Computed values

[r2SCAN] monoclinic Cs4H4TeS3 (Cm): softest optical mode frequency at q = 0 (negative if unstable) = 21.99 cm-1
[r2SCAN+rVV10] rhombohedral Y4N3 (R-3m): interstitial electron count per f.u. = 0.65
[r2SCAN + spin-orbit coupling] orthorhombic MgNa2TeS4 (Imma): spin-splitting energy ΔE (VB) = 0.00 meV, valence-band linear Rashba/Dresselhaus spin-splitting coefficient = 0.00 eV Å, spin-splitting energy ΔE (CB) = 0.00 meV, linear spin-splitting coefficient of the conduction band = 0.00 eV Å
[HSE06 + spin-orbit coupling] hexagonal Ga2CaAs2 (P63/mmc), p-type carriers: S at carrier concentration 1e+18 cm⁻³ and T = 300 K = 275 μV/K, S at carrier concentration 1e+19 cm⁻³ and T = 300 K = 111 μV/K, S at carrier concentration 1e+20 cm⁻³ and T = 300 K = 34 μV/K
[r2SCAN+rVV10] C2/m As2Te3(100) on Pnma SrCO3(100): work of separation = 0.24 J m-2, d_min (film–substrate) = 3.28 angstrom, dipole-induced potential shift at the interface = -0.03 eV
[r2SCAN] monoclinic Rh2GeSb (P21/m): occupation n_4d per Rh atom = 8.4, occupied Rh 4d band center relative to the Fermi level = -2.86 eV, occupation n_4s per Ge atom = 1.4, occupied Ge 4s band center relative to the Fermi level = -9.04 eV, occupation n_4p per Ge atom = 2.6, occupied Ge 4p band center relative to the Fermi level = -3.70 eV
[HSE06 + spin-orbit coupling] YAuO2 (R-3m), holes: S at carrier concentration 1e+18 cm⁻³ and T = 300 K = 735 μV/K, S at carrier concentration 1e+19 cm⁻³ and T = 300 K = 537 μV/K, S at carrier concentration 1e+20 cm⁻³ and T = 300 K = 342 μV/K, S at carrier concentration 1e+21 cm⁻³ and T = 300 K = 164 μV/K
[r2SCAN] hexagonal Cd4AuZr (P6/mmm), at the lattice parameters of ZrAuZn4 (remark: without LO-TO splitting): top zone-centre optical mode = 289 cm-1
[HSE06] orthorhombic Ga2NiO4(001) (Imma), a half layer of Ga2O4 termination above Ga, from the bulk band edges: surface IP = 9.06 eV
[r2SCAN] tetragonal MnLa2BaS5 (I4/mcm): volume per atom = 24.7 Å³ per atom [experimental value: volume = 24.61 Å³/atom (diffraction)]
[r2SCAN] tetragonal GaAg2BS4 (I-4): vibrational free energy at 50 K = 46 meV/atom, vibrational free energy at 100 K = 41 meV/atom, vibrational free energy at 200 K = 24 meV/atom, vibrational free energy at 298 K = -3 meV/atom, vibrational free energy at 600 K = -125 meV/atom, vibrational free energy at 1000 K = -343 meV/atom
[r2SCAN] monoclinic Pt2Ca5(110) (C2/c), Ca termination above Pt: scalar surface stress ½ Tr f (positive if tensile) = 0.4 N/m
[r2SCAN+rVV10] cubic AcP (Fm-3m): magnetic moment per atom = 0.00 μB/atom
[r2SCAN] hexagonal ZrSc5 (P-62m): Sc–Zr nearest-neighbor distance = 3.20 angstrom, Sc–Sc nearest-neighbor distance = 3.22 angstrom
[HSE06+D3(BJ)] hexagonal VO2 (P63/mmc): volume per atom = 10.0 Å³ per atom [experimental value: VO2 (P21/c): volume = 9.79 Å³/atom (diffraction)]
[r2SCAN] tetragonal Ti3Sb (I4/mcm): modulus of rigidity (G) = 61 GPa, Young's modulus E = 154 GPa
[r2SCAN] tetragonal YAgCa2 (P4mm): D_calc = 3.556 g/cm3, mean nearest-neighbour distance = 3.266 angstrom, lattice constant a = 3.681 angstrom, lattice parameter c = 9.540 angstrom, ⟨d⟩ from the Ag site to its 12 NNs = 3.331 angstrom
[r2SCAN] trigonal MnLaSbO6(11-20) (P312), t_film = 5.1 Å: surface energy per unit area = 1.23 J m-2
[r2SCAN] NiAgIn (Cmcm): occupation n_3d per Ni atom = 9.0, occupied Ni 3d band center relative to the Fermi level = -1.53 eV, occupation n_4d per Ag atom = 9.8, occupied Ag 4d band center relative to the Fermi level = -5.09 eV, occupation n_5s per In atom = 1.2, occupied In 5s band center relative to the Fermi level = -6.37 eV
[HSE06] Ca2Zn3In (Cm), Ag substituting for In, 1 in 4: DOS within ~0.4 eV of EF = 0.416 states/eV per atom
[r2SCAN] Y2Sc4C3Bi3 (C2/c): mean Y Bader volume = 15.5 Å³, mean Sc Bader volume = 11.2 Å³, mean C Bader volume = 19.9 Å³, mean Bi Bader volume = 35.3 Å³
[r2SCAN+U] monoclinic Co3OF5 (P21): mean Co Bader volume = 8.8 Å³, mean O Bader volume = 13.1 Å³, mean F Bader volume = 12.4 Å³
[r2SCAN+rVV10 shifted to the HSE06 gap] monoclinic ReAg2TlBr8 (P2/m): theoretical offset of the absorption onset above the band gap = 0.01 eV, direct absorption edge (α = 10 μm⁻¹) = 0.65 eV, direct absorption coefficient at 589 nm = 15 per μm, ideal solar cell efficiency η (thickness L = 0.5 μm, direct absorption) = 18.2 %
[r2SCAN+rVV10] CuAl(Te1−xSex)2 (x = 0.896) (I-42d), random-alloy phase: E_form = -0.69 eV per atom
[r2SCAN+D3(BJ)] rhombohedral SrI2 (R-3m), nanosheet, 1 ML: cleaving energy = 0.15 J m-2
[r2SCAN] Fr2CuF6 (I4/mmm): energy offset ΔE to the next same-spin valence band = 0.74 eV, energy separation between the spin-up and spin-down valence-band maxima = 0.65 eV
[r2SCAN+rVV10] orthorhombic ZnTbCsSe3 (Cmcm), 300 K: lattice contribution to the thermal conductivity parallel to a = 2.5 W/(m·K), lattice thermal conductivity κl in the b direction = 0.66 W/(m·K), κL along c = 1.4 W/(m·K)
[vdW-DF-cx] monoclinic Li3BC2 (C2/m): D_calc = 1.60 g/cm3, energy relative to the most stable decomposition products = 39 meV/atom, DOS at the Fermi level = 0.17 per eV per atom
[DD-RSH-CAM] cubic Dy2O3 (Ia-3), phosphorus replacing oxygen (remark: further charges may be stable; 4f levels left out): charge-state transition level (+/-) referenced to the VBM = 4.49 eV, charge-state transition level (+/-) under the CBM = 2.42 eV
[r2SCAN+rVV10] C4H3FN2O2 (P21/c): mean C Bader volume = 6.9 Å³, mean H Bader volume = 3.1 Å³, mean O Bader volume = 16.7 Å³, mean N Bader volume = 12.8 Å³, mean F Bader volume = 14.8 Å³
[r2SCAN] spinel Fe2NiS4: Vzz at the S nucleus = -0.96 ×10²¹ V/m², EFG asymmetry parameter η at the S site = 0.27, absolute value of the nuclear quadrupole coupling constant of sulfur = 1.60 MHz, maximum sulfur nuclear quadrupole resonance (NQR) frequency = 0.811 MHz
[r2SCAN shifted to the HSE06 gap] monoclinic MgPa2Sb2N2 (C2/m): refractive index along the b axis at 589 nm = 3.31, refractive index at 589 nm for light polarized at 4° to a = 4.03, refractive index (589 nm, nearly ⊥ ab plane) = 3.98